DFT results

Nb3 Ti1 in Fm-3m by r²SCAN → energy of formation 0.04 eV/atom
Br6 Ge1 Sr1 in Fm-3m by PBEsol+D3(BJ)-ATM → energy of formation -1.12 eV/atom
Mg3 Sc2 Zr1 in P4/mmm by r²SCAN → energy of formation 0.00 eV/atom
Fe3 Ga1 Mn2 S8 in R-3m by r²SCAN (remark: doubtful: the cell isn't fully relaxed) → energy of formation -0.65 eV/atom
Ca4 N2 Se1 in Cmcm by vdW-DF2 (remark: doubtful: it includes the strain energy of another functional's geometry) → energy of formation -1.32 eV/atom
norsethite barium magnesium carbonate in R-3c by r²SCAN → energy of formation -2.33 eV/atom; vs experiment: formation enthalpy = -2351 kJ/mol, or -2.437 eV/atom (298.15 K, temperature dependence of the solubility product)
Ca2 Ga3 Ge1 N4 Sr2 in Pm by PBEsol → energy of formation -0.72 eV/atom
Cr1 La1 Ru1 Si2 in I-4m2 by HSE06 (remark: doubtful: it includes the strain energy of another functional's geometry) → energy of formation -0.72 eV/atom
MnPdGe2 in Pmc21 by r²SCAN → energy of formation -0.26 eV/atom
Be1 Mn1 O6 Si2 in C2/c by r2SCAN+U → energy of formation -2.89 eV/atom
B2 MgTl in Pm-3m by r²SCAN → energy of formation -0.03 eV/atom; vs experiment: formation enthalpy = -12 kcal/mol (298 K)
Co3 Ru1 Ta1 Ti1 in R3m by PBEsol → energy of formation -0.26 eV/atom